At the r2SCAN+rVV10 level, NaGaTeS in Ima2 shows a net moment of 0.00 μB per atom.
According to r2SCAN meta-GGA, NaTlF4 in I41/amd has a computed band gap of 2.75 eV.
At the DD-r2SCANH with spin-orbit coupling level, wurtzite-derived CdGeN2 shows an excess of the least direct gap over the band gap by DD-r2SCANH of 0.00 eV.
At the PBE+D3(BJ) level, a freestanding sheet of α-HfNBr (1L) shows a cleavage energy of 0.26 J/m².
At the r2SCAN+U level, K2CuMnF6 in I4/mmm shows a net moment of 0.40 μB per atom.
At the MS2 level, CuCd in P4/mmm (same cell size and shape as PdCd) shows a computed band gap of 0.00 eV.
At the DFT (PBEsol) level, TaCo2Ag in P4/mmm shows a computed band gap of 0.00 eV.
At the AM05 level, CaCu5 in P6/mmm shows a density of states within about 0.2 eV of the Fermi level of 0.424 states/eV per atom.
At the r2SCAN meta-GGA level, Ni2CuGa4 in P4/mmm shows a volume of 13.4 Å³ per atom.
At the PET-OMat-S (machine-learned potential) level, rocksalt GaTe shows a volume of 26.0 Å³ per atom. Experimentally, GaTe (C2/m) has a volume of 29.94 Å³/atom (diffraction).
At the DFT (PBE) level, Ta2VO3 in P4/mmm shows a net moment of 0.11 μB per atom.
According to PBE+D3(BJ), a freestanding sheet of 1T-PtSSe (3 ML) has a cleavage energy of 0.75 J/m².
According to DFT (PBE), MnFe6Ge6 in P6/mmm has an energy of formation of -0.10 eV per atom.
According to DFT (PBEsol), Bi2O2Te in I4/mmm (remark: doubtful: it includes the strain energy of another functional's geometry) has an energy of formation of -0.98 eV per atom.
At the r2SCAN meta-GGA level, Sr2BiTaO6 in P21 shows a volume of 14.9 Å³ per atom.
At the DFT (PBEsol) level, Ba3CdN in P63/mmc shows a density of 5.18 g/cm³ and a states at Fermi level of 0.96 per eV per atom.